Task: estimate the r2SCAN result for C15 ZrV2.
Answer: cell volume per atom 16.4 Å^3/atom
When ZrV2 (Fd-3m) is measured, the volume is 17.01 Å³/atom (diffraction).

Task: estimate the r2SCAN result for Cs2AgFeCl6 (space group Fm-3m).
Answer: cell volume per atom 27.2 Å^3/atom